formula	space group	experiment	theory	remark	formation enthalpy [eV/atom]
Ag2HfSO6	Fm-3m	-	HSE	doubtful: two programs disagree under PBEsol	-1.30
orthorhombic RuPd2Au6	Immm, No. 71	-	GAM	doubtful: it includes the strain energy of another functional's geometry	0.13
FeTe3O7Cl	P21/c	-	r2SCAN+U+rVV10	-	-1.24
tetragonal Ba2Pd4AuSb3	P-4m2, No. 115	-	r²SCAN	-	-0.81
tetragonal Ca2PtGe2	P4/mbm, No. 127	-	r²SCAN	-	-0.84
cubic KRbSe	F-43m, No. 216	-	SevenNet-0 (machine-learned potential)	-	-1.08
cubic perovskite strontium titanate	-	formation enthalpy -400.9 kcal/mol (298 K)	HSE06+D3	-	-3.39
Sc7Au2S2	Imm2	-	r²SCAN	-	-1.09
monoclinic MnScCl5	C2/c, No. 15	-	r2SCAN+U+rVV10	-	-2.00
trigonal Sn4SbTe7	P-3m1, No. 164	-	r2SCAN+rVV10	-	-0.22
L21 Co2HfAl	-	-	r²SCAN	-	-0.55
hexagonal Ta2V3Ge	P63/mmc, No. 194	-	r²SCAN	-	-0.29
monoclinic C11H13NO	P21, No. 4	-	r2SCAN+rVV10	-	-0.13
Ba2LaSbO6	R-3	-	r²SCAN	-	-2.86
Ni5P4	P63mc	-	r²SCAN	-	-0.50
orthorhombic nickel digermanide (NiGe2)	Pnnm, No. 58	-	r²SCAN	-	-0.07
YAu2	I4/mmm	formation enthalpy -253.8 kJ/mol, or -0.8768 eV/atom (high-temperature direct synthesis calorimetry)	revPBE	-	-0.87
Zr3Zn4Se	I4/mcm	-	r²SCAN	-	-0.60
rhombohedral Ba2Zn2I	R-3m, No. 166	-	r2SCAN+rVV10	-	-0.83
rhombohedral InAl3Sb3As	R3m, No. 160	-	SCAN+rVV10	-	-0.22
TiPdAl2	P4/mmm	-	r²SCAN	-	-0.64
orthorhombic ordered Ba0.5Sr0.5Cu2	Immm, No. 71	-	HSE	-	-0.04
trigonal HfPbSe3Te	P3m1, No. 156	-	r2SCAN+D3(BJ)	-	-0.69
monoclinic LiNbTe3O12	P2, No. 3	-	r²SCAN	-	-1.46